Simulation summary

## V8Rh in I4/mmm
r²SCAN results
absorption of a small sphere in water (400 to 700 nm): 10 μm²/μm³
absorption of a small sphere in water (700 to 1350 nm): 3.8 μm²/μm³

## Mg3Ru2In5 in P21, no. 4
r²SCAN results
volume: 19.6 Å³/atom

## V5Ge3 in P63/mcm, no. 193
r²SCAN results
nearest neighbours (V–Ge): 2.49 Å
nearest neighbours (V–V): 2.49 Å

## DyErY2N4 in P2/m, no. 10
r2SCAN shifted to the HSE06 gap results
refractive index at long wavelengths: 2.97
electronic permittivity: 8.79
refractive index at 589 nm: 2.98
birefringence at long wavelengths: 0.001
birefringence at 589 nm: 0.005
onset of direct absorption at 1 per μm: 1.36 eV

## CrTa2O5N in Pmn21
r2SCAN+U results
shear modulus: 114 GPa
Young's modulus: 296 GPa
Poisson ratio: 0.29
density: 8.35 g/cm³
hydrostatic bulk modulus: 236 GPa
universal anisotropy index: 1.5

## (11-2) ThTe2I2 surface in C2/m, no. 12, TeI-terminated, with Th beneath, from the bulk band edges
r2SCAN+rVV10 results
surface ionization energy: 5.49 eV

## InGa5NPSb4 in Pmm2, no. 25
PET-OMat-S (machine-learned potential) results
remark: doubtful: the cell and its end members may not have kept one structure
energy of mixing from In6NPSb4 and Ga6NPSb4 in the Pmm2 structure: -29.70 meV/atom

## rhombohedral ZnIn2S4 in R3m
r2SCAN+rVV10 shifted to the HSE06 gap results
refractive index at 589 nm (across c): 2.65
refractive index at 589 nm (along c): 3.09
observed: refractive index = 2.5 (single crystal, at 480 nm, interference fringes at 10 micrometre wavelength)